Simulation summary

formula  symmetry  case  method  result  experimental value
AuCu3-type ScIn3  Pm-3m  -  DFT (PBEsol)  min. optical phonon freq. at Γ (imag. as negative) 90.40 1/cm; coefficient of linear expansion at 300 K averaged over the three principal axes 18.91 ppm/°C; Grüneisen parameter at 300 K 2.019; molar heat capacity at constant pressure and 300 K 101.72 J/(mol K); entropy at 298.15 K 169.84 J/(mol K)  -
ZrTaC2  P4/mmm  -  PET-OMAD-S (machine-learned potential)  min. optical phonon freq. at Γ (imag. as negative) 188.1 1/cm; coefficient of linear expansion at 300 K averaged over the three principal axes 5.871 ppm/°C; linear thermal expansion coefficient perpendicular to the c axis at 300 K 5.996 ppm/°C; α_c at 300 K 5.621 ppm/°C; Grüneisen parameter at 300 K 1.757; molar heat capacity at constant pressure and 300 K 74.60 J/(mol K)  -
hcp zinc (Zn)  -  external pressure of 8 GPa  DFT (PBEsol)  min. optical phonon freq. at Γ (imag. as negative) 83.41 1/cm; coefficient of linear expansion at 300 K averaged over the three principal axes 21.53 ppm/°C; Grüneisen parameter at 300 K 2.381; molar heat capacity at constant pressure and 300 K 25.04 J/(mol K); entropy at 298.15 K 37.14 J/(mol K)  Zn (P63/mmc) at ambient pressure: linear thermal expansion coefficient = 29 10⁻⁶/K (293 to 373 K), Grüneisen parameter = 2 (single crystal, 295 K, from measured thermal expansion along both axes); Zn (distorted hcp, P63/mmc) at ambient pressure: standard entropy = 41.6 J/(mol K) (298 K); Zn (hexagonal, P63/mmc) at ambient pressure: heat capacity = 25.1 J/(mol K)
CaPd2Ge2  I4/mmm  -  DFT (PBEsol)  min. optical phonon freq. at Γ (imag. as negative) 78.04 1/cm; coefficient of linear expansion at 300 K averaged over the three principal axes 15.56 ppm/°C; Grüneisen parameter at 300 K 2.081; molar heat capacity at constant pressure and 300 K 124.50 J/(mol K); entropy at 298.15 K 187.10 J/(mol K)  heat capacity = 123 J/(mol K) (ThCr2Si2-type tetragonal, single crystal, 300 K, relaxation calorimetry)
SrCu2Se2  I4/mmm  -  DFT (PBEsol)  min. optical phonon freq. at Γ (imag. as negative) 80.96 1/cm; coefficient of linear expansion at 300 K averaged over the three principal axes 24.73 ppm/°C; linear thermal expansion coefficient perpendicular to the c axis at 300 K 30.63 ppm/°C; α_c at 300 K 12.92 ppm/°C; Grüneisen parameter at 300 K 2.399; molar heat capacity at constant pressure and 300 K 127.60 J/(mol K)  -
Ga2AlSb3  P3m1  -  DFT (PBEsol)  min. optical phonon freq. at Γ (imag. as negative) 41.65 1/cm; coefficient of linear expansion at 300 K averaged over the three principal axes 5.334 ppm/°C; linear thermal expansion coefficient perpendicular to the c axis at 300 K 5.224 ppm/°C; α_c at 300 K 5.552 ppm/°C; Grüneisen parameter at 300 K 0.623; molar heat capacity at constant pressure and 300 K 141.12 J/(mol K)  -
defect chalcopyrite cadmium thiogallate (CdGa2S4)  I-4  external pressure of 3 GPa  DFT (PBEsol)  min. optical phonon freq. at Γ (imag. as negative) 82.96 1/cm; coefficient of linear expansion at 300 K averaged over the three principal axes 6.283 ppm/°C; Grüneisen parameter at 300 K 0.576; molar heat capacity at constant pressure and 300 K 156.24 J/(mol K); entropy at 298.15 K 207.76 J/(mol K)  CdGa2S4 (I-4) at ambient pressure: heat capacity = 162 J/(mol K) (300 K), standard entropy = 226.1 J/(mol K) (298 K, heat capacity integration)
hexagonal chromium disilicide (CrSi2)  -  -  PET-OMAD-S (machine-learned potential)  min. optical phonon freq. at Γ (imag. as negative) 192.5 1/cm; coefficient of linear expansion at 300 K averaged over the three principal axes 7.837 ppm/°C; linear thermal expansion coefficient perpendicular to the c axis at 300 K 9.018 ppm/°C; α_c at 300 K 5.474 ppm/°C; Grüneisen parameter at 300 K 1.621; molar heat capacity at constant pressure and 300 K 61.92 J/(mol K)  linear thermal expansion coefficient = 13 10⁻⁶/K (hexagonal), linear thermal expansion coefficient = 14.58 10⁻⁶/K (in the basal plane, 295 to 800 K, powder X-ray diffraction), linear thermal expansion coefficient = 7.51 10⁻⁶/K (along c, 295 to 800 K, powder X-ray diffraction), Grüneisen parameter = 2 (295 K, approximate), heat capacity = 60.37 J/(mol K) (300 K, bulk sample)